Calculated properties

r2SCAN meta-GGA run on V₂ReIr (Fm3̄m, No. 225) finished: heat of formation = -0.40 eV/atom
r2SCAN meta-GGA run on NbCuRhAl (P4mm, No. 99) finished: density of states within about 0.2 eV of the Fermi energy = 0.591 states/eV per atom, Fermi-surface average of vF = 4.212 10⁵ m/s, direction-averaged Drude plasma frequency = 5.029 eV, intraband plasma energy for polarisation parallel to the basal plane = 5.464 eV, Drude plasma frequency for light polarized along c = 4.021 eV, direction-averaged ρλ = 10.30 10⁻¹⁶ Ω m²
r2SCAN meta-GGA run on NpTa2O6 (P4/mmm) (remark: the magnetic order is undecided) finished: net spin moment = 0.42 μB per atom
DFT (PBEsol) run on zinc blende BeS, +3% [111] uniaxial strain, lateral dimensions fixed finished: E_strain = 7.439 meV/atom, uniaxial stress σ (positive in tension) = 5.813 GPa
DFT (PBE) run on Ti3Co3GeSi2 (P-62m) finished: atomic volume = 13.3 Å³/atom
revPBE run on NiCu₃ (P6̄m2, No. 187) (remark: doubtful: it includes the strain energy of another functional's geometry) finished: heat of formation = 0.06 eV/atom
r2SCAN meta-GGA run on Rb₂NiAs₂ (Cmcm, No. 63) finished: D_calc = 4.09 g/cc, cohesive energy (E_coh) = 2.88 eV/atom
PET-MAD, anharmonic (SCPH), static frequency at 300 K (on a structure that the potential relaxed and DFT didn't) run on cubic CsGeI₃, temperature: 300 finished: static-limit frequency of the softest q = 0 optical phonon at room temperature from SCPH with a machine-learned force field = -23 1/cm
r2SCAN meta-GGA run on KNa₂MnH₅ (I4/mcm, No. 140) finished: net spin moment = 0.00 μB per atom
r²SCAN+rVV10 run on TbOCl (R3̄m, No. 166) (remark: 4f levels left out) finished: theoretical minimum vertical gap of the isolated monolayer minus its band gap = 0.29 eV, monolayer ionization potential = 8.35 eV, vacuum potential step across an isolated monolayer = 0.00 eV, theoretical Eg(monolayer) − Eg(bulk) = 0.10 eV, layer exfoliation energy = 13.2 meV Å⁻²
r2SCAN meta-GGA run on PtGa (P6₃/mmc, No. 194) finished: D_calc = 13.04 g/cc, cohesive energy (E_coh) = 4.97 eV/atom, total density of states (TDOS) at EF = 0.228 per eV per atom
r²SCAN, from the optical spectrum run on BaMg₂RhH₈ (Pmmm, No. 47), wavelength: 633, thickness: 10 finished: intraband plasma frequency = 3.52 eV
r2SCAN meta-GGA run on NaSiH₃ (R3m, No. 160) finished: theoretical Eg (direct) = 2.84 eV
an independent-particle absorption spectrum (r²SCAN+D4, shifted to HSE06's gap) run on WO₂Cl₂ (Fmm2, No. 42) (remark: by direct transitions alone, 0.03 eV above the indirect gap) finished: threshold energy hν for an absorption coefficient of 1 per micron = 3.62 eV
MACE-MPA-0 (machine-learned potential) run on LiGa (Fd3̄m, No. 227), (001)-plane biaxial strain: -3%, cell clamped out of plane finished: lowest zone-center optical phonon frequency (negative if imaginary) = 163.9 1/cm
r²SCAN+rVV10 run on GdBrF (R3m) finished: D_calc = 6.57 g/cc, decomposition energy (negative if stable) = 210 meV/atom, cohesive energy (E_coh) = 4.98 eV/atom
SevenNet-0 (machine-learned potential) run on MgAl2N2F2 (F-43m) finished: atomic volume = 11.5 Å³/atom
DFT (PBEsol) run on Pt2In3Al (I-42d), wavelength: 633, thickness: 10 finished: b* = 25, CIELAB chroma = 28, solar absorption efficiency of a flat surface = 25 %, light transmittance τv of a layer of thickness 10 nm under daylight illumination = 55 %, hyperbolic bandwidth = 0.00 eV, absolute reflectance anisotropy between polarizations at 633 nm = 0 points
DFT (PBEsol) run on ordered Mg₀.₅Hg₀.₅S (P4̄m2, No. 115), [001] axis strained uniaxially by -3% finished: bulk modulus = 58 GPa
r2SCAN meta-GGA run on MgMn₆Ge₆ (P6/mmm, No. 191) finished: net spin moment = 1.07 μB per atom [experimental value: saturation moment per atom 0.9385 μB (polycrystal, in a saturating field, 5 K, magnetisation at 9 T)]
r2SCAN meta-GGA run on YRhB₂ (Pnma, No. 62) finished: atomic volume = 12.6 Å³/atom
r2SCAN meta-GGA run on Mg₂Fe(CN)₆ (P3̄1m, No. 162) finished: D_calc = 2.21 g/cc, decomposition energy (negative if stable) = 191 meV/atom, cohesive energy (E_coh) = 5.73 eV/atom
r2SCAN meta-GGA run on Ti₅Mo₂C₃N₄ (R3m, No. 160) finished: D_calc = 6.32 g/cc, decomposition energy (negative if stable) = 22 meV/atom, cohesive energy (E_coh) = 6.77 eV/atom, total density of states (TDOS) at EF = 0.24 per eV per atom
WC run on SrCd₂Ge₂ (I4/mmm, No. 139) finished: density of states within about 0.2 eV of the Fermi energy = 0.407 states/eV per atom
HSE06 hybrid DFT run on Li₂AgSb (F4̄3m, No. 216) finished: theoretical Eg (direct) = 0.90 eV
r²SCAN+rVV10 run on Tl₂PtCl₆ (Fm3̄m, No. 225) finished: D_calc = 5.95 g/cc, decomposition energy (negative if stable) = -126 meV/atom, cohesive energy (E_coh) = 3.12 eV/atom [experimental value: density 5.76 g/cm³ (290 K)]
r2SCAN meta-GGA run on Ni₃Fe₂Te₂O₁₂ (P1, No. 1) finished: D_calc = 5.95 g/cc, cohesive energy (E_coh) = 4.48 eV/atom
r2SCAN meta-GGA run on CaRhH₇ (Imm2, No. 44) finished: D_calc = 2.78 g/cc, decomposition energy (negative if stable) = 46 meV/atom, cohesive energy (E_coh) = 2.98 eV/atom
DFT (PBE) run on Ni3Si (Pm-3m), -2.4% uniaxial strain along [110] finished: Fermi-surface average of vF = 1.680 10⁵ m/s, E_strain = 6.215 meV/atom, uniaxial stress σ (positive in tension) = -7.896 GPa
r2SCAN meta-GGA run on TcMn₂C (Pnma, No. 62) finished: net spin moment = 0.00 μB per atom
DFT (PBEsol) run on TiWRuNi (F4̄3m, No. 216) finished: lowest zone-center optical phonon frequency (negative if imaginary) = 25.66 1/cm
r2SCAN meta-GGA run on SrCa3PtO6 (R-3c) finished: theoretical Eg (direct) = 2.75 eV